C4H6K2MoO11 in P21
functional: r2SCAN+U+rVV10
mean Bader atomic volume of potassium: 19.6 Å^3
mean Bader atomic volume of molybdenum: 8.9 Å^3
mean Bader atomic volume of hydrogen: 4.1 Å^3
mean Bader atomic volume of carbon: 6.2 Å^3
mean Bader atomic volume of oxygen: 15.6 Å^3

Ni2PdF6 in P-31m
functional: r2SCAN+U
upper limit of the phonon spectrum: 508 cm^-1
highest zone-centre LO frequency: 508 cm^-1
average phonon frequency: 277 cm^-1
Debye temperature ΘD based on the mean phonon frequency ⟨ω⟩: 531 K
largest phonon DOS gap: 0 cm^-1
zero-point energy correction: 51.5 meV atom⁻¹

CuAu-I ordered In0.5Ga0.5As, zinc–beryllium complex (Zn(Ga)–Be(Ga)), modeled as an ordered alloy
functional: DFT-HSE06
pairing energy for Fermi level at the valence band maximum (isolated defects minus complex): -0.26 eV
pairing energy for Fermi level in the middle of the gap (isolated defects minus complex): -0.26 eV
pairing energy for Fermi level at the conduction band minimum (isolated defects minus complex): -0.26 eV
pairing energy for neutral pair from neutral constituents (isolated defects minus complex): -0.26 eV

Ti9W9Re8Tc6 in Fm-3m
functional: DFT-PBEsol
shear modulus G: 134 GPa
Young's modulus: 345 GPa

CsSn2(AsO4)3 in R-3c
functional: DFT-r2SCAN
occupation n_4s per As atom: 0.5
occupied As 4s band center relative to the valence band maximum: -8.44 eV
occupation n_4p per As atom: 1.2
occupied As 4p band center relative to the valence band maximum: -4.44 eV
occupation n_2p per O atom: 5.0
occupied O 2p band center relative to the valence band maximum: -2.01 eV

Ca3Ni4Ga4 in I-43m
functional: DFT-r2SCAN
room-temperature resistivity: 35.0 micro-ohm cm

Rh3Ga in I4/mmm
functional: DFT-r2SCAN
shear modulus G: 98 GPa
Young's modulus: 260 GPa

PtSnTe in Pca2_1
functional: DFT-r2SCAN
shear modulus G: 60.2 GPa
Young's modulus: 152 GPa
ν: 0.26
density ρ: 10.5 g/cm^3
B: 106 GPa
universal anisotropy factor AU: 0.21

Zr5Nb in P-62m
functional: DFT-r2SCAN
ωp: 3.16 eV
rms electron group velocity at EF: 2.59 ×10⁵ m/s
resistivity–mean free path product (ρλ): 14.2 ×10⁻¹⁶ Ω m²
ħω_p,min: 3.02 eV
plasma frequency along the direction where it is highest: 3.42 eV
figure of merit ρλ along the optimal transport axis: 10.9 ×10⁻¹⁶ Ω m²

Sc4SiAsSe2 in P2/m
functional: DFT-r2SCAN
remark: metallic, and in good metals electrons carry most of the heat
B/G: 1.48
vl: 6.02 km s⁻¹
transverse acoustic velocity: 3.59 km s⁻¹
mean sound speed: 3.97 km s⁻¹
T_Debye: 432 K
minimum lattice thermal conductivity κ_min: 0.98 W/(m K)

ScZrRu2 in Fm-3m, neutral vacancy on the ruthenium sublattice, periodic cell with 32 atoms
functional: DFT-PBEsol
remark: doubtful: the average over energy may be far from the value at the Fermi level itself, and can even change the other way
electronic density of states near the Fermi level (within about 0.4 eV): 0.492 states/eV per atom

LaMgZn2Al2 in P-3m1
functional: DFT-r2SCAN
e-ph resistivity at 300 K (I ∥ ab): 31.68 micro-ohm cm
e-ph resistivity at 300 K (I ∥ c): 29.87 micro-ohm cm
electron-phonon interaction constant lambda: 0.515
mean free path of electrons at 300 K: 6.444 nm

ScZrRuPt in F-43m, biaxially strained by +2% in the (001) plane
functional: SOGGA
remark: doubtful
total energy per atom referenced to zero strain: 0.251 meV atom⁻¹

Ba9Ca3La4Fe8O30 in P1
functional: DFT-HSE06
maximum magnitude of the atomic-sphere moment μ(Fe): 3.90 μB
maximum magnitude of the atomic-sphere moment μ(O): 0.21 μB

LaCrB4 in Pbam
functional: DFT-r2SCAN
shortest B–B bond length: 1.72 Å
nearest-neighbour bond length d(Cr–B): 2.35 Å
nearest-neighbour bond length d(La–B): 2.76 Å

Sr3LuFeO6 in R-3c
functional: r2SCAN+U
convex hull distance ΔE_hull: 20 meV atom⁻¹
density ρ: 6.30 g/cm^3

NH4LiSeO4 in Pna2_1
functional: DFT-r2SCAN
atomic volume: 10.6 Å³ per atom
experimental value: volume = 10.64 Å³/atom (diffraction)

In7SnBi2 in P-1
functional: r2SCAN+rVV10
occupation n_5p per Sn atom: 2.3
occupied Sn 5p band center relative to the Fermi level: -2.94 eV
occupation n_6s per Bi atom: 1.8
occupied Bi 6s band center relative to the Fermi level: -10.76 eV
occupation n_6p per Bi atom: 3.1
occupied Bi 6p band center relative to the Fermi level: -2.79 eV

Ca3Ni2O7 in Cmc21
functional: r2SCAN+U
magnetic moment: 0.00 μB/atom

ZnRh2O4(110) with a Mg2GeO4(110) overlayer
functional: r2SCAN+rVV10
work of separation: 4.41 J/m²
shortest interatomic distance across the interface: 1.77 Å

KUO2S in P4mm
functional: DFT-HSE06
calculated bandgap energy: 3.05 eV

Y2ZnAs in Amm2
functional: DFT-r2SCAN
magnitude of the As quadrupole coupling constant: 40.5 MHz
position of the highest-frequency peak in the arsenic NQR spectrum: 21.0 MHz

KLi2Br3 in Immm
functional: r2SCAN+rVV10
convex hull distance ΔE_hull: 17 meV atom⁻¹
energy of cohesion: 3.24 eV/atom
density ρ: 3.15 g/cm^3

ScZr4In in Cmmm
functional: PET-MAD-S 1.6 (machine-learned potential)
remark: without LO-TO splitting
highest phonon wavenumber at q = 0 (without LO–TO splitting): 193 cm^-1